According to vdW-DF-cx, ZnO (uniaxial [0001] strain of +0.75%) has a theoretical band gap of 0.73 eV. Experiment gives unstrained ZnO (wurtzite, P63mc) a band gap of 3.35 eV (300 K, direct).

At the HSE level, BN (F-43m) (at 8 GPa) shows a theoretical band gap of 5.98 eV. As measured, BN (zincblende, F-43m) at ambient pressure has a band gap of 6.4 eV (300 K).

According to HSE, HGaO2 (Pnnm) (on the lattice of HAlO2) has a theoretical band gap of 6.61 eV. In the lab, HGaO2 (Pnma) shows a band gap of 4.9 eV (nanostructure, UV-vis absorption).

At the GW (G₀W₀@PBE) level, AlSb (under an applied pressure of 6 GPa) shows a theoretical band gap of 1.58 eV. As measured, AlSb (sphalerite, F-43m) at ambient pressure has a band gap of 1.6 eV (298 K).

At the r²SCAN level, ThIrSb (F-43m) shows a theoretical band gap of 0.49 eV.

According to HSE, Sr₃Br₅Cl (P4/nmm) has a theoretical band gap of 5.37 eV.

At the DFT-LDA level, cubic Ca₂Ge shows a theoretical band gap of 0.45 eV.

According to PW91, InAlO₃ (R3c) has a theoretical band gap of 2.49 eV.

According to GW (G₀W₀@LDA), PbCl₂ (Fm3̄m) (same cell size and shape as BaCl₂) has a theoretical band gap of 4.90 eV. Measurements on PbCl2 (Pnma) find a band gap of 4.86 eV (probably a direct gap, at an unstated temperature, from optical spectra, on microcrystals embedded in NaCl).

According to GGA-PBEsol, LiBS₂ (I4̄2d) has a theoretical band gap of 2.21 eV.

At the HSE level, YScN₂ (P4/nmm) (same cell size and shape as ScInN₂) shows a theoretical band gap of 0.86 eV.

At the HSE level, Th2Sn2N2S3 (R-3m) shows a theoretical band gap of 1.24 eV.

At the HSE03 level, GaB₂N₂P (P3m1) shows a theoretical band gap of 1.34 eV.

At the HSE level, Cu₂B₃N₃I₂ (P321) shows a theoretical band gap of 3.36 eV.

At the r²SCAN level, CsGa2SnGe3Te2 (Amm2) shows a theoretical band gap of 0.00 eV.

According to GGA-PBEsol, ZrTaC₂ (I4₁/amd) has a theoretical band gap of 0.00 eV.

According to GW (G₀W₀@PBE), AlGa₂P₂Sb (Cm) has a theoretical band gap of 1.48 eV.

At the HSE06@PBE level, Zn₄Se₃S (P4̄3m) shows a theoretical band gap of 2.55 eV.

According to G0W0 with spin-orbit coupling, PdCl₂ (C2/m) has a theoretical band gap of 2.54 eV.

According to GGA-PBEsol, NbYO₄ (P4̄2₁m) has a theoretical band gap of 2.50 eV. Measurements on NbYO4 (monoclinic fergusonite, C2/c) find a band gap of 4.56 eV (powder, 300 K, diffuse reflectance).

According to GGA-PBEsol, Cu2O (Pn-3m) (-0.5% biaxial strain in the (001) plane) has a theoretical band gap of 0.54 eV. Experimentally, unstrained Cu2O (cubic, Pn-3m) has a band gap of 2.17 eV (298 K).

At the r²SCAN+rVV10 level, Tl₃CsI₄ (Pm3̄m) shows a theoretical band gap of 2.52 eV.

According to HSE, BaSr4CaO6 (Pmmm) has a theoretical band gap of 4.02 eV.

At the r²SCAN+rVV10 level, SnTl₂Br₆ (Fm3̄m) shows a theoretical band gap of 1.41 eV.